First-principles data

At the r2SCAN level, ordered In0.8Ga0.2P (space group I-4) shows a mass per unit volume of 4.63 g cm⁻³, an energy relative to the most stable decomposition products of 8 meV/atom and a cohesive energy per atom of 3.34 eV/atom.
According to r2SCAN, CuMn3Te3Br (space group P6_3/mmc) has an E_f of -0.5 eV/atom.
At the HSE06 level, Ti5Sn2S12 (space group C2/m) shows a calculated direct gap Eg^dir of 0.37 eV.
At the r2SCAN level, TiZnGe (space group P6_3/mmc) shows a calculated E_gap of 0.0 eV.
According to r2SCAN, GdO(OH) (space group P4/nmm) has an E_f of -2.7 eV/atom.
At the r2SCAN level, AuCu3-type YIn3 (space group Pm-3m) shows a lowest zone-centre optic mode frequency (negative when imaginary) of 91.45 cm-1, an electron-phonon mass enhancement parameter λ of 0.497 and a 300 K electron mean free path of 9.419 nm.
According to r²SCAN+rVV10, from the optical spectrum, LuMgRh2 (space group Fm-3m) has an intraband plasma frequency of 5.67 eV.
Experiment gives SrF2 (Fm-3m) a volume of 16.26 Å³/atom (diffraction). At the PBE+D3(BJ) level, cubic SrF2 (space group Fm-3m) shows a cell volume per atom of 16 Å3/atom.
At the r2SCAN level, NaCdP (space group P63/mmc) shows a calculated E_gap of 0.7 eV.
According to HSE06, SiONH (space group Pna2_1) has a calculated direct gap Eg^dir of 6.44 eV.
At the r2SCAN level, LiSn3 (space group R-3m) shows a net magnetic moment μ of 0.0 μB/atom.
According to optB86b-vdW, B2NAs (space group P-4m2) (biaxially strained by -2% in the (001) plane) has a strain energy of 10.89 meV/atom and a mean in-plane stress (negative in compression) of -9.255 GPa.
At the PET-MAD-S 1.6 (machine-learned potential) level, Al3Sb2As (space group I-4m2) shows a GH of 31.93 GPa, a Young's modulus (Voigt–Reuss–Hill average) of 80.34 GPa, an elastic stiffness constant C11 of 102.1 GPa, an elastic stiffness constant C12 of 22.01 GPa, an elastic stiffness constant C13 of 41.38 GPa and an elastic stiffness constant C33 of 84.59 GPa.
When CdF2 (Fm-3m) is measured, the highest zone-centre phonon is 315 cm⁻¹ (300 K, Raman scattering). According to PBEsol, CdF2 (space group P4_2/mnm) (remark: without LO-TO splitting) has a highest Γ-point phonon frequency of 453 cm-1.
According to the RPA on formation and cohesion (on PBE's orbitals), Be2NH (space group R-3m) has a compound formation energy from RPA total energies of -0.74 eV/atom and a cohesive energy E_coh from ACFDT-RPA of 4.12 eV/atom.
According to PBEsol, β-cristobalite SiO2 (space group I-42d) (-1% uniaxial strain parallel to [001]) has a lowest zone-centre optic mode frequency (negative when imaginary) of 125.9 cm-1.